- SiO₂(001) (I4̄2d)/Ge(111) interface: r2SCAN+rVV10 minimum interfacial distance 1.80 angstrom
- CrV₂S₄ (chromium vanadium sulfide) (No. 12): HSE06 me* (lightest direction) 0.90 mₑ, conduction-band effective mass along the heaviest axis 1.6 mₑ, electron density-of-states effective mass 1.2 mₑ, effective density of states at the conduction band edge at 300 K 3.5e+19 per cm³, effective mass of a hole (m*h) 0.84 mₑ, minimum hole effective mass over all directions 0.54 mₑ
- ordered Mg₀.₅Cd₀.₂₅Zn₀.₂₅Se (No. 121), missing Cd atom: HSE06 (remark: further charges may be stable) (0/2+) defect level above the top of the valence band 0.82 eV, (0/2+) defect level below the bottom of the conduction band 1.90 eV, acceptor ionization energy (-/0) 1.04 eV, (-/0) defect level below the bottom of the conduction band 1.68 eV, (2-/-) defect level above the top of the valence band 1.21 eV, (2-/-) defect level below the bottom of the conduction band 1.51 eV
- Mg6HgSe3Te4 (R3m): r²SCAN wavenumber of the lowest-lying optical phonon at the Brillouin zone centre (negative if imaginary) 16.78 cm^-1
- Li2PtH2 (Immm), electrons: r2SCAN with spin–orbit coupling (remark: The undoped crystal's own electrons and holes change the coefficient by 10 μV/K or more up to 10²¹ per cm³ at 300 K, up to 10²¹ at 600 K and up to 10²¹ at 900 K, and the second set's often at heavier doping and lower temperature too. Those values, of which some even have their sign reversed, hang on the overlap, and on giving electrons and holes the same relaxation time. r2SCAN can close a real gap. HSE06 gives these bands no gap) Seebeck coefficient α for a doping density of 1e+18/cm³ at 300 K 6 μV/K, Seebeck coefficient α for a doping density of 1e+19/cm³ at 300 K 6 μV/K, Seebeck coefficient α for a doping density of 1e+20/cm³ at 300 K 7 μV/K, Seebeck coefficient α for a doping density of 1e+21/cm³ at 300 K 12 μV/K
- ScPd₅S (scandium palladium sulfide) (No. 123), (101) face, terminated by half a layer of Pd, with Pd and Pd beneath: r²SCAN surface energy 1.4 J m⁻²
- GeW₂O₇ (No. 5): r2SCAN+U+rVV10 E_form -2.0 eV atom⁻¹
- beta-TiFeH (No. 51): r2SCAN with spin–orbit coupling spin magnetisation 0.39 T
- mercury telluride (HgTe) (No. 216), +1% strain applied along the [111] axis: rSCAN E_strain 0.543 meV atom⁻¹, axial stress under uniaxial loading (tensile positive) 0.507 GPa
- intermetallic MgNiSn₂ (No. 65): r²SCAN 450 nm reflectance 60 %, 550 nm reflectance 55 %, 633 nm reflectance 55 %, 650 nm reflectance 55 %
- ordered Ba₀.₅Sr₀.₅PtAs (No. 164): r2SCAN+rVV10 intraband plasma frequency 4.62 eV, r.m.s. Fermi speed 5.18 ×10⁵ m/s, product of resistivity and mean free path 15.2 ×10⁻¹⁶ Ω m², minimum plasma frequency 1.35 eV, ħω_p (max) 5.58 eV, ρλ product along the best axis 11.0 ×10⁻¹⁶ Ω m²
- MgGaAlF₆ (magnesium gallium aluminum fluoride) (No. 149): r²SCAN 2p-projected electron count per F site in the occupied bands 5.7, centroid of the occupied F 2p PDOS (E_VBM = 0) -3.94 eV
- vanadium monoxide (VO) (No. 129): PBEsol wavenumber of the lowest-lying optical phonon at the Brillouin zone centre (negative if imaginary) 175.0 cm^-1
- ScAlN₂(010) [wurtzite (10-10)] deposited on PbSe(100): r2SCAN+rVV10 with HSE06 band edges valence band offset (ScAlN₂ relative to PbSe) -1.26 eV
- Ti₄N (titanium nitride) (No. 65): HISS cell volume per atom 14 Å^3/atom
- La3SbAs2 (Immm): r2SCAN+rVV10 E_form -1.7 eV atom⁻¹
- Sr₂Co₄CuSb₃ (strontium cobalt copper antimonide) (No. 115): SevenNet-l3i5 (machine-learned potential) wavenumber of the lowest-lying optical phonon at the Brillouin zone centre (negative if imaginary) 32.55 cm^-1
- intermetallic MoMnIrNi (No. 47): PBEsol+SOC (remark: doubtful) near-Fermi-level density of states (DOS, window half-width ≈ 0.2 eV) 0.684 states/eV per atom, maximum local spin moment 2.268 Bohr magnetons, largest magnitude of the atomic orbital moment μL 0.036 Bohr magnetons
- ordered Hg₀.₅Cd₀.₅Te (No. 115): r2SCAN+rVV10 ΔE_hull 5 meV atom⁻¹, cohesive energy 2.10 eV atom⁻¹, theoretical density 6.80 g/cm³, ΔHf (incl. SOC) -0.338 eV atom⁻¹
- bismuth disulfide (BiS₂) (No. 12): r2SCAN and r2SCAN+rVV10 static dielectric constant ε0 39
- NbIrS₄ (niobium iridium sulfide) (No. 31): r2SCAN+rVV10 Ir root mean square displacement (1D RMSD) at 298 K 0.067 angstrom, Nb root mean square displacement (1D RMSD) at 298 K 0.080 angstrom, S root mean square displacement (1D RMSD) at 298 K 0.081 angstrom
- HfTiW4N2 (P21/m), 2 + 2 superlattice: PBEsol E_form -0.8 eV atom⁻¹
- intermetallic YVFe₄ (No. 216): r²SCAN electronic density of states at the Fermi level N(EF) 0.71 per eV per atom
- intermetallic Zr₆FeZn (No. 139): r²SCAN shear modulus μ 42.3 GPa, Young's modulus 111 GPa, Poisson's coefficient ν 0.32, theoretical density 6.79 g/cm³, bulk modulus under hydrostatic loading 101 GPa, universal elastic anisotropy index 0.53
- SrHfO3 (Imma), on the lattice of SrPtO3: r2SCAN+D3(BJ)-ATM calculated direct gap Eg,dir 4.578 eV; vs observed: SrHfO3 (Pnma): band gap 6.1 eV (film, spectroscopic ellipsometry)
- intermetallic Ni₃CoInBi (No. 187): PBEsol E_form 0.1 eV atom⁻¹
- BaFeN₃ (barium iron nitride) (No. 26): r2SCAN shifted to the HSE06 gap refractive index n along [100] at λ = 589 nm 1.36, nb(589 nm) 4.67, n (E ∥ c, λ = 589 nm) 1.98
- NaTlHgS₂ (sodium thallium mercury sulfide) (No. 12): r2SCAN+rVV10 effective hole mass parallel to b 0.46 mₑ, effective mass of holes at 3° to the a-axis 0.66 mₑ, mh* (3° from c*) 14 mₑ
- RaCa₆O(PO₄)₄ (No. 166): r²SCAN Ra-site Vzz 32.4 ×10²¹ V/m², radium electric field gradient (EFG) asymmetry parameter 0.00, Ca-site Vzz 2.52 ×10²¹ V/m², calcium electric field gradient (EFG) asymmetry parameter 0.80, magnitude of e²qQ/h at the Ca site 2.48 MHz, position of the highest-frequency peak in the calcium NQR spectrum 0.495 MHz
- SrBr₂·H₂O (No. 62): r²SCAN stiffness matrix element C11 42.4 GPa, stiffness matrix element C12 20.5 GPa, stiffness matrix element C13 17.7 GPa, stiffness matrix element C22 52.9 GPa, stiffness matrix element C23 23.2 GPa, stiffness matrix element C33 46.1 GPa
- Li₅La₅Si₄N₁₂ (No. 117), substitutional Zr impurity at the La site, 2d site at (0, 0.5, 0.5): r2SCAN with HSE06 band edges (remark: further charges may be stable) E_ZPL (hole capture, initial charge 0) 3.20 eV, Franck–Condon shift for hole capture at charge 0 1.25 eV, mean phonon energy ħω for hole capture at q = 0 41 meV, lower bound on the electron–phonon coupling strength (Huang–Rhys S) for hole capture at defect charge 0 30.4, classical energy barrier for hole capture by multiphonon emission at charge 0 0.76 eV, PL peak position for radiative hole capture by the 0 charge state 1.95 eV
- Sr₂DyNbO₆ (strontium dysprosium niobium oxide) (No. 14): r²SCAN stiffness matrix element C44 81.4 GPa, stiffness matrix element C55 73.1 GPa, stiffness matrix element C66 88.4 GPa, stiffness matrix element C15 -1.1 GPa, stiffness matrix element C25 6.7 GPa, stiffness matrix element C35 -8.1 GPa